r²SCAN predicts that SrSnS3 (Pnma) has a net magnetic moment of 0.00 μB/atom.

r2SCAN+rVV10 gives RbSc$_{4}$Se$_{5}$ (R3m) a net magnetic moment of 0.00 μB/atom.

r²SCAN gives GdNi$_{2}$B$_{2}$C (I4/mmm) a net magnetic moment of 1.21 μB/atom. Experimentally, it has a saturation moment per atom of 1.2 μB (single crystal, in a saturating field, 1.5 K, extraction magnetometry).

r2SCAN+rVV10 predicts that CsTlSeS2 (Cc) has a net magnetic moment of 0.00 μB/atom.

r2SCAN+U gives Ca$_{2}$FeSbO$_{6}$ (R3) a net magnetic moment of 0.00 μB/atom.

GGA-PBE predicts that K4CdP2 (R-3m) has a net magnetic moment of 0.00 μB/atom.

r²SCAN gives antiperovskite Fe$_{3}$SnN a net magnetic moment of 1.31 μB/atom.

r²SCAN predicts that ThCl2F2 (I41/amd) has a net magnetic moment of 0.00 μB/atom.

r²SCAN gives U$_{2}$Rh$_{6}$B (Fm-3m) a net magnetic moment of 0.19 μB/atom.

r²SCAN predicts that Cu3ErCa2 (#156) (remark: 4f moments left out) has a net magnetic moment of 0.00 μB/atom.

GGA-PBE predicts that Na$_{3}$VCl$_{6}$ (P-31c) has a net magnetic moment of 0.00 μB/atom.

r²SCAN predicts that CsH$_{2}$F$_{3}$ (Imm2) has a net magnetic moment of 0.00 μB/atom.

r2SCAN+rVV10 predicts that SbAs$_{7}$ (P1) has a net magnetic moment of 0.00 μB/atom.

r2SCAN+rVV10 gives LaZnAl (Imma) a net magnetic moment of 0.00 μB/atom.

r2SCAN+rVV10 predicts that Ba$_{2}$Bi$_{2}$Sb (Immm) has a net magnetic moment of 0.00 μB/atom.

GGA-PBE gives Li$_{2}$AuSn (F-43m) a net magnetic moment of 0.00 μB/atom.

r²SCAN predicts that Zr$_{2}$WGe$_{2}$ (P4/mbm) has a net magnetic moment of 0.00 μB/atom.

r²SCAN predicts that LiVOF (P4/mmm) has a net magnetic moment of 0.00 μB/atom.

r²SCAN gives Ti$_{4}$NiH$_{5}$ (I-4m2) a net magnetic moment of 0.00 μB/atom.

r²SCAN gives KAlF$_{4}$ (Amm2) a net magnetic moment of 0.00 μB/atom.

r²SCAN gives Hg$_{2}$Sb$_{4}$O$_{5}$Br$_{4}$ (C2) a net magnetic moment of 0.00 μB/atom.

r²SCAN predicts that Y$_{3}$AsTe$_{2}$Cl$_{2}$ (Cmmm) has a net magnetic moment of 0.00 μB/atom.

r²SCAN gives Ti$_{5}$WSi$_{4}$ (P4/m) a net magnetic moment of 0.00 μB/atom.

DFT-LDA predicts that the (11-20) surface of MgNiO2 (R-3m) (6.0 Å film) has a net magnetic moment of 0.46 μB/atom.

r²SCAN gives Zn3PdRhBa (#187) a net magnetic moment of 0.00 μB/atom.

r2SCAN+D4 gives As$_{4}$S$_{4}$ (I-42m) a net magnetic moment of 0.00 μB/atom.

r2SCAN+rVV10 predicts that AuF$_{3}$ (I4/mcm) has a net magnetic moment of 0.00 μB/atom.

r²SCAN predicts that CeTi$_{2}$Te$_{6}$ (R-3) has a net magnetic moment of 0.00 μB/atom.

r2SCAN+rVV10 predicts that TlPt$_{2}$S$_{3}$ (P-3m1) has a net magnetic moment of 0.00 μB/atom.

r²SCAN gives AgSbTeO$_{6}$ (P312) a net magnetic moment of 0.00 μB/atom.

GGA-PBE predicts that ZrSiS (P4/nmm) has a net magnetic moment of 0.00 μB/atom.

r²SCAN predicts that CoMn$_{2}$Fe$_{3}$O$_{8}$ (Cm) has a net magnetic moment of 0.50 μB/atom.